Simulation summary

At the r2SCAN+rVV10 level, K2Se2 in P-62m, no. 189 shows a F_vib(50 K) of 19 meV/atom, a F_vib(100 K) of 12 meV/atom, a F_vib(200 K) of -16 meV/atom, a F_vib(298 K) of -56 meV/atom, a F_vib(600 K) of -223 meV/atom and a F_vib(1000 K) of -505 meV/atom.
According to r2SCAN0, SiO2 in Ia-3d, no. 230 has a ΔEf of -3.08 eV/atom. In experiments on SiO2 (P3121), the formation enthalpy is -910.9 kJ/mol, or -3.147 eV/atom (298 K, Kubaschewski thermochemical tables).
At the r2SCAN+rVV10 level, Ti0.57Nb0.43Ox glass (remark: a learned potential made the glass) shows a ρ of 4.16 g/cc.
According to optB88-vdW, Heusler NbCo2Al in Fm-3m, no. 225 has a cell volume per atom of 13.1 Å3/atom.
At the r2SCAN+U+rVV10 level, K4MnBr6 in R-3c, no. 167 shows a conduction-band density-of-states effective mass of 0.39 m0, an effective conduction band density of states (300 K) of 6.2e+18 cm⁻³, a CB1–CB2 separation within the CBM spin channel of 0.18 eV, an effective mass of a hole (m*h) of 3.7 m0, a density of states effective mass of holes of 6.9 m0 and an effective valence band density of states (300 K) of 4.5e+20 cm⁻³.
According to r2SCAN, Ti3Rh4Al8 in Fm-3m, no. 225 has a titanium 3d occupation number per atom of 2.9, a DOS-weighted average of E − EF over occupied Ti 3d states of -1.83 eV, a rhodium 4d occupation number per atom of 8.4, a DOS-weighted average of E − EF over occupied Rh 4d states of -3.44 eV, an aluminum 3p occupation number per atom of 2.2 and a DOS-weighted average of E − EF over occupied Al 3p states of -3.83 eV.
At the r2SCAN level, BaPtP in P213, no. 198 shows an imaginary dielectric function ε2 (interband only) at 0.5 eV of 42, an imaginary dielectric function ε2 (interband only) at 0.75 eV of 35, an imaginary dielectric function ε2 (interband only) at 1 eV of 15, an imaginary dielectric function ε2 (interband only) at 1.25 eV of 12, an imaginary dielectric function ε2 (interband only) at 1.5 eV of 8.7 and an imaginary dielectric function ε2 (interband only) at 2 eV of 11.
At the HSE03 level, a two-dimensional structure of MnSeTe (two monolayers in the same orientation, selenium above selenium) shows a calculated band gap Eg of 0.00 eV.
According to r2SCAN+rVV10, BaIr in P63/mmc has a Ba 5d projected DOS at the Fermi level (states/eV per Ba atom) of 0.33 and an Ir 5d projected DOS at the Fermi level (states/eV per Ir atom) of 0.83.
At the r2SCAN level, Mg5Ag in P-62m, no. 189 shows an imaginary dielectric function ε2 (interband only) at 3 eV of 3.3 and an imaginary dielectric function ε2 (interband only) at 5 eV of 0.77.
At the r2SCAN level, silicon-boron-carbon glass (21 at.% Si, 35 at.% B and 44 at.% C, density 2.629 g/cm³) (remark: a learned potential made the glass) shows a DC dielectric constant of 12.294.
According to r2SCAN, InHfSbO6 in P-31c, no. 163 (at a temperature of 600 K) has an a-axis lattice thermal conductivity of 4.8 W m-1 K-1, a b-axis lattice thermal conductivity of 4.8 W m-1 K-1 and a lattice thermal conductivity along the c axis of 4.1 W m-1 K-1.